Computed values

InP, oxygen substitutional on phosphorus (O_P); HSE06 (remark: at or just beyond a band edge in HSE06); transition level above valence band (0/-1): 1.43 eV; transition level below conduction band (0/-1): -0.08 eV
Sn₂Se₃ [R-3m, No. 166]; r2SCAN+rVV10; layer thickness between outermost nuclei: 6.56 Å; layer strain when freed: -0.4 %; layer spacing in the crystal: 9.39 Å; shortest contact between layers: 3.66 Å
ZrNbMo [Imma, No. 74]; r2SCAN; states at the Fermi level: 0.92 per eV per atom
stannite Cu₂HgGeS₄; r2SCAN; mean Bader charge (Cu): 0.55 e; mean Bader charge (Hg): 0.59 e; mean Bader charge (Ge): 1.35 e; mean Bader charge (S): -0.76 e
Mn(PO₄)F [P-1, No. 2], 600 K; r2SCAN+U; lattice thermal conductivity (a): 5.5 W/(m K); lattice thermal conductivity (b): 6.0 W/(m K); lattice thermal conductivity (c): 6.7 W/(m K)
ZrO₂ [Pca2₁, No. 29], indium substitutional on zirconium (In_Zr); r2SCAN with HSE06 band edges (remark: further charges may be stable); transition level above valence band (+1/0): 0.71 eV; transition level below conduction band (+1/0): 4.79 eV; transition level above valence band (0/-1): 0.80 eV; transition level below conduction band (0/-1): 4.70 eV
Sc₃Ni₂₀B₆ [Fm-3m, No. 225], neutral vacant boron site (Va_B), B-rich limit; r2SCAN; unrelaxed formation energy: 2.28 eV; change of net moment: 0.0 μB
Y₆MgZn [I4/mmm, No. 139]; r2SCAN; states at the Fermi level per eV per atom of its element (Y 4d): 0.89; states at the Fermi level per eV per atom of its element (Zn 3d): 0.010
MgZr₆Bi₂ [P-62m, No. 189]; r2SCAN; energy of formation: -0.22 eV/atom
FeCoNi [I4mm, No. 107]; r2SCAN; log moment slope with log volume: 0.51; hydrostatic bulk modulus: 201 GPa; vs experimental value: FeCoNi (alloy, Fm-3m): bulk modulus = 177 GPa (from single-crystal sound velocities)
Sc₂CrB₆ [Pbam, No. 55]; r2SCAN; nearest neighbours (B–B): 1.71 Å; nearest neighbours (Cr–B): 2.24 Å; nearest neighbours (Sc–B): 2.45 Å
RaPdO₂ [Cmcm, No. 63], strontium substitutional on radium (Sr_Ra), 12.5% Sr substitution; r2SCAN; theoretical widest gap near the Fermi level: 1.007 eV; theoretical gap between filled and empty levels: 1.007 eV
AlOF [Pnma, No. 62]; r2SCAN+rVV10; energy of formation: -3.56 eV/atom
In₂Ga₅As₅Sb₂ [R3m, No. 160]; r2SCAN; lattice constant a: 4.196 Å; lattice constant c: 72.00 Å; density: 5.430 g/cm³; mean distance to the nearest neighbour: 2.514 Å; shortest distance from Ga to its first shell of neighbours: 2.450 Å; longest distance from Ga to its first shell of neighbours: 2.640 Å
IrSF [R3m], at 300 K; r2SCAN+rVV10; median speed (heat carriers along the best direction): 2.5 km/s; median lifetime (heat carriers along the best direction): 31 ps
Ga₆NP₂As₃ [P3m1, No. 156]; PBEsol; lowest optical phonon at the zone centre (negative if imaginary): 40.71 cm⁻¹
body-centered cubic Sn; r2SCAN; electrons per atom (filled shells, Sn 5s): 1.7; band centre from the Fermi level (filled shells, Sn 5s): -6.52 eV; electrons per atom (filled shells, Sn 5p): 2.3; band centre from the Fermi level (filled shells, Sn 5p): -3.30 eV
Ni₂Pd₆Pt [C2/m, No. 12]; r2SCAN; field gradient Vzz (Ni): 2.51 ×10²¹ V/m²; field gradient's asymmetry (Ni): 0.32; quadrupole coupling size (Ni): 9.81 MHz; highest NQR line (Ni): 4.99 MHz
Sc₂Fe₂C₃ [C2/m, No. 12]; r2SCAN; largest spin moment within a sphere: 1.52 μB
chalcopyrite ZnSiAs₂, conduction electrons; r2SCAN+SOC; Seebeck coefficient at 600 K (doping 1e+18 per cm³): -606 μV/K; Seebeck coefficient at 600 K (doping 1e+19 per cm³): -409 μV/K; Seebeck coefficient at 600 K (doping 1e+20 per cm³): -224 μV/K; Seebeck coefficient at 600 K (doping 1e+21 per cm³): -95 μV/K
monolayer antimonene/Zr(10-10) interface; r2SCAN+rVV10 (remark: the sheet didn't stay whole); unrelaxed work of separation: 5.25 J/m²; spacing: 1.24 Å; work function of the contact: 3.70 eV; change of vacuum level on adding the sheet: 0.809 eV
C₁₂H₂₂Co₅O₁₄ [P-1, No. 2]; r2SCAN+rVV10 shifted to the HSE06 gap; refractive index at long wavelengths: 1.62; electronic permittivity: 2.62; refractive index at 589 nm: 1.63; birefringence at long wavelengths: 0.105; birefringence at 589 nm: 0.110; Abbe number: 56
ZnMnSnO₄ [P4₁22, No. 91]; HSE06; sizes of the largest moments within atomic spheres (Mn): 4.10 μB
a-Ti₁₁.₄Bi₁₀.₇Ta₈.₃La₄.₁O₆₅.₆; r2SCAN+rVV10 (remark: a learned potential made the glass); Cahill-Pohl minimum thermal conductivity at 300 K: 0.77 W/(m K); Cahill-Pohl minimum thermal conductivity at high temperature: 0.83 W/(m K); longitudinal speed of sound: 4.18 km/s; transverse speed of sound: 2.21 km/s